Calculated properties

Mg2CoSn (P63/mmc), uniaxial strain ε = -1% along [11-20] | SevenNet-0 (machine-learned potential) | min. optical phonon freq. at Γ (imag. as negative) 78.56 1/cm
Pt3AgP (C2/m) | r²SCAN | silver electric field gradient (Vzz) 5.15 ×10²¹ V/m² | silver electric field gradient (EFG) asymmetry parameter 0.96 | phosphorus electric field gradient (Vzz) -2.58 ×10²¹ V/m² | phosphorus electric field gradient (EFG) asymmetry parameter 0.27
PtCu3 (Cmmm), on the lattice of PtPd3 | GGA-PBEsol | e-ph coupling constant 0.222 | mean free path of electrons at room temperature 14.44 nm
Ca2LaRuO6 (P21/c) | r²SCAN | absolute value of eQV_zz/h at the lanthanum nucleus 71.0 MHz | highest zero-field quadrupole resonance frequency of the La nuclei 14.7 MHz | ruthenium electric field gradient (Vzz) -2.65 ×10²¹ V/m² | ruthenium electric field gradient (EFG) asymmetry parameter 0.70 | absolute value of eQV_zz/h at the ruthenium nucleus 29.5 MHz | highest zero-field quadrupole resonance frequency of the Ru nuclei 8.21 MHz
Ag2ZnSnTeS3 (Cm), at T = 300 K | r2SCAN+rVV10 | κL along a 0.82 W/mK | lattice contribution to the b-axis thermal conductivity 0.94 W/mK | LTC along the c-axis 0.66 W/mK
Ag2SiTe2Se (Cmc21) | HSE | calculated direct gap Eg^dir 1.41 eV | calculated band gap with SOC 1.00 eV
Ti4TaAl3 (P4/mmm) | r²SCAN | stiffness matrix element C11 179 GPa | stiffness matrix element C12 76.2 GPa | stiffness matrix element C13 119 GPa | stiffness matrix element C33 136 GPa | stiffness matrix element C44 116 GPa | stiffness matrix element C66 102 GPa
InGeSe (R-3m), Se monovacancy, Δμ at the growth limit of lowest defect ΔHf | r2SCAN+rVV10 with HSE06 band edges | defect formation energy with EF halfway between the VBM and CBM 1.29 eV
ordered In0.5Al0.5P (I-42d), hole carriers | HSE06 + SOC | peak τ-scaled power factor σS²/τ at room temperature under the constraint abs(S) ≥ 100 μV K⁻¹ 17 ×10¹⁰ W/(m K² s)
skutterudite Co2Ge3S3 (R-3), Co monovacancy, 18f position, fractional coordinates 0.0, 0.5, 0.76, synthesis conditions most favouring the defect | r2SCAN with HSE06 band edges (remark: further charges may be stable) | defect formation energy with EF halfway between the VBM and CBM 2.04 eV
HoPtAl (P-62m) | r²SCAN (remark: 4f levels left out) | calculated electronic band gap 0.00 eV
amorphous B2O3-La2O3-SiO2 (molar ratio 47.5:22:30.5) | r2SCAN+rVV10 (remark: a learned potential made the glass) | volumetric mass density 3.635 g/cc | Young modulus 61.127 GPa | mean coordination of the cations 4.496 | average bond length d_avg 1.941 Å | per-atom formation energy -2.989 eV/atom
Ti3Cu3Ga2 (Pmmm) | r²SCAN | gallium electric field gradient (Vzz) 5.00 ×10²¹ V/m² | gallium electric field gradient (EFG) asymmetry parameter 0.12 | absolute value of eQV_zz/h at the gallium nucleus 20.7 MHz | highest zero-field quadrupole resonance frequency of the Ga nuclei 10.4 MHz
W2NCl9 (P21/c) | r2SCAN+rVV10 | energy above the convex hull 1 meV per atom | cohesive energy of the solid 3.85 eV/atom | ρ_calc 3.93 g/cc | formation energy E_f calculated with spin–orbit coupling (SOC) -1.060 eV/atom
Sr2Co2O5 (P1) | HSE | calculated electronic band gap 1.68 eV
Sc7O2N5 (R-3m) | r²SCAN | energy width ΔE of the transparent range above the lowest plasmon resonance 1.17 eV | bandwidth of hyperbolic dispersion 0.00 eV | CIELAB chroma C*ab 43 | perceptual lightness L* 37 | a* value 43 | yellowness (b*) -2
Sr4Te3S (P2/c), (010) surface, ending in Sr2TeS over 2 Sr | r2SCAN+rVV10 | filled surface-state position with respect to the VB maximum 0.13 eV | tensile surface stress τ averaged over in-plane directions 0.5 N/m
Hg2GeO4 (Fddd), V on Ge's site, in equilibrium with the phases into which the crystal would decompose | r2SCAN+rVV10 with HSE06 band edges | ΔEf(q = +1) with the Fermi energy at the VBM -1.79 eV
Ba8Bi4OF2(101) surface (I4/mmm), terminated by a half layer of BaO over Ba, from the bulk band edges | r2SCAN+rVV10 | surface IP 2.45 eV
Sr2ScO3H (I4mm), at the lattice parameters of Sr2AlO3H | HSE06+BSE | index of refraction n at a wavelength of 589 nm accounting for electron-hole attraction 2.133
Ca5SnS6 (C2/m), hole carriers | r2SCAN + SOC | thermoelectric power at 900 K and a carrier density of 1e+18 cm⁻³ 765 uV/K | thermoelectric power at 900 K and a carrier density of 1e+19 cm⁻³ 566 uV/K | thermoelectric power at 900 K and a carrier density of 1e+20 cm⁻³ 367 uV/K | thermoelectric power at 900 K and a carrier density of 1e+21 cm⁻³ 162 uV/K
sodium stannate (C2/c), hole carriers | r2SCAN + SOC (remark: The holes are so heavy that they may hop rather than move in bands, which the calculation assumes) | thermoelectric power at room temperature and a carrier density of 1e+18 cm⁻³ 872 uV/K | thermoelectric power at room temperature and a carrier density of 1e+19 cm⁻³ 674 uV/K | thermoelectric power at room temperature and a carrier density of 1e+20 cm⁻³ 476 uV/K | thermoelectric power at room temperature and a carrier density of 1e+21 cm⁻³ 280 uV/K
Ba4RhCu (P2/m) | r2SCAN+rVV10 (remark: metallic, and in good metals electrons carry most of the heat) | Pugh's ductility index (B/G) 2.13 | vl 2.10 km s⁻¹ | transverse wave speed cT 1.13 km s⁻¹ | average elastic wave velocity vm 1.26 km s⁻¹ | θ_Debye 107 K | theoretical minimum κL 0.20 W/mK
C10H7N3 (P-1), +2.4% biaxial strain in the (010) plane | rVV10 | atomic volume 10.3 Å³/atom; vs observed: unstrained C10H7N3 (P-1): volume = 10.56 Å³/atom (293 K, diffraction)